## intermetallic NiTi [P2₁/m], +1% [100] uniaxial strain
r2SCAN results
average volume per atom: 13.6 Å^3/atom
observed: unstrained NiTi (P21/m): volume 13.69 Å³/atom (diffraction)

## LaHfF₇ (lanthanum hafnium fluoride) [P2₁]
r2SCAN results
B0: 43 GPa

## YFe₂P₂ (yttrium iron phosphide) [I4/mmm]
r2SCAN results
CIELAB lightness L*: 73
CIE a*: 2
color parameter b*: 6
CIELAB chroma: 7

## Ni₀.₇₅Mg₀.₂₅Ta₂O₆ [P4₂/mnm], substitutionally disordered alloy
r2SCAN+U results
average volume per atom: 11.3 Å^3/atom

## Ag₃CrF₇ (silver chromium fluoride) [Cmmm]
r2SCAN results
total magnon bandwidth W_mag: 26 meV

## intermetallic Sc₄Ag₂ZnGa [R3̄m]
r2SCAN results
modulus of rigidity: 35.6 GPa
elastic modulus (E): 94.0 GPa
Poisson's ratio ν: 0.32
crystallographic density Dx: 5.69 g/cm³
bulk modulus B: 86.8 GPa
AU: 2.0

## C₁₆H₁₁N₃ [P1̄]
r2SCAN+rVV10 results
Bader volume averaged over C sites: 10.7 Å3
Bader volume averaged over H sites: 6.5 Å3
Bader volume averaged over N sites: 15.7 Å3

## hexagonal BN, hydrogen diffusing interstitially, singly negative
CCSD(T) embedded in RPA+ results
remark: this method missed its lab check
migration energy within the (0 0 1) plane: 0.44 eV

## Sc3AsTe3 [P63/m], at 600 K
r2SCAN+rVV10 results
median group velocity of heat-carrying phonons along the direction of lowest thermal conductivity: 1.5 km/s
κ-weighted median phonon lifetime for transport along the least conductive direction: 13 ps

## ordered Hf₀.₅Zr₀.₅Cl₂ [Pm]
rVV10 results
largest normal-mode wavenumber at the simulation cell's Brillouin-zone center: 319.0 cm^-1
mixing energy relative to ZrCl₂ and HfCl₂ in the R3m structure: -0.006 meV per atom

## Sc₅SnSe₄ (scandium tin selenide) [I4/m]
r2SCAN results
free-carrier plasma energy without interband screening: 4.19 eV
lowest of the three principal unscreened plasma energies: 4.02 eV
lowest volume plasmon energy Ep: 17.67 eV
solar absorptivity of the opaque material: 54 %
fraction of daylight transmitted by a 10-nm-thick film: 40 %
hyperbolic window width: 0.00 eV

## ZrPtZn [Cmcm]
r2SCAN results
Fermi-level density of states: 0.53 per eV per atom

## Fr₄TiSe₄ (francium titanium selenide) [I4̄2m]
r2SCAN with spin–orbit coupling results
valence-band ΔSO: 0.31 eV
magnitude of the valence-band spin splitting: 6 meV
k-linear spin-splitting coefficient of the valence band: 0.11 eV Å
CB spin splitting: 2 meV
conduction-band spin-splitting coefficient α: 0.05 eV Å

## Na2SrMnV2O8 [P21/c]
r2SCAN+U results
remark: the magnetic order is undecided
maximum on-site magnetic moment: 4.17 μ_B
μ_0M_s: 0.32 T
energy change from FM to the most stable non-FM ordering: 0.0 meV per magnetic atom

## VPd7 [I4/mmm], +2% uniaxial strain along [110], other dimensions held
r2SCAN results
remark: without LO-TO splitting
highest phonon wavenumber at q = 0 (without LO–TO splitting): 221 cm^-1

## intermetallic YSc₂Zn [P4/mmm], magnesium substituting for zinc, substitution level 1/8
r2SCAN+rVV10 results
average DOS within approximately ±0.4 eV of the Fermi level: 1.170 states/eV per atom

## Im-3m Fe(110) on P-3m1 CaO2H2(0001), fit 2
r2SCAN+rVV10 with HSE06 band edges results
remark: this method failed a lab check: a barrier's change between two metals on one substrate
n-type barrier height: 2.66 eV
p-type barrier height: 3.48 eV

## ZnInF₅·7H₂O [P1̄]
HSE06 results
theoretical smallest direct band-gap energy Eg,dir: 6.45 eV
theoretical band gap with SOC: 6.45 eV

## Li2BaCd2Ge2 [R-3m]
r2SCAN results
free-carrier plasma energy without interband screening: 2.69 eV
lowest of the three principal unscreened plasma energies: 2.12 eV
lowest volume plasmon energy Ep: 10.53 eV
solar absorptivity of the opaque material: 57 %
fraction of daylight transmitted by a 10-nm-thick film: 32 %
hyperbolic window width: 0.00 eV

## intermetallic SrAuGa₆ [P4/mmm]
MS-PBEl results
E_f: -0.40 eV atom⁻¹

## intermetallic Sc₂HfRh₂ [P3̄m1]
SCAN results
average volume per atom: 19.3 Å^3/atom

## AgGeHgNaSSe₃ [P1], +2% (010) biaxial strain
PBEsol results
minimum optical phonon frequency ω_min at the Γ point (imaginary modes negative): 25.32 cm^-1

## C₃H₃F₃NNaO₃S [Pnma]
HSE06 results
theoretical band gap: 7.76 eV

## Zr5Ir3 [P63/mcm], neutral Ir vacancy, Ir-rich
r2SCAN results
ΔEf: 3.52 eV

## ordered Ta₀.₅Nb₂.₅Ru₂ [C2/m]
r2SCAN results
B0: 240 GPa

## ZrNb₃C₄ (zirconium niobium carbide) [Pmmm]
optB88-vdW results
average DOS within approximately ±0.2 eV of the Fermi level: 0.362 states/eV per atom

## a-SiO₂/largely crystalline HfO₂ stack with a dipole layer of BO_x, 10.9×10¹⁴ cations cm⁻²
r2SCAN results
remark: a learned potential made the glass; this method failed its lab check
Vth shift: -0.184 V
added stack thickness Δt: 3.281 Å
relative energy per cation (crystalline oxide = 0): 0.142 eV

## monoclinic ZrO2 [P21/c], Cl on O's site next to Y on Zr's site
HSE06 results
remark: the host may rearrange around Cl_O–Y_Zr(+2); the host may rearrange around Cl_O(+3)
binding energy Eb for Cl_O³⁺ + Y_Zr¹⁻ -> (Cl_O–Y_Zr)²⁺ (energy released on pairing): 0.85 eV

## BaIrP [P213], dilute Sc solute
r2SCAN results
remark: it replaces Ba
heat of solution ΔH_sol at the solubility limit: 1.61 eV
ΔV: -15.1 Å³ per solute atom

## Na₂O₅Si₂ [Pbcn], at 300 kelvin
r2SCAN results
median group velocity vg of the heat carriers: 2.8 km/s

## Sr2HfSnSe6 [P4mm]
PBEsol results
theoretical band gap: 0.00 eV

## cubic LaBi(100)/orthorhombic CdP₂(100) interface
r2SCAN+rVV10 results
remark: this method failed a lab check: work of separation
work of separation: 0.74 J/m²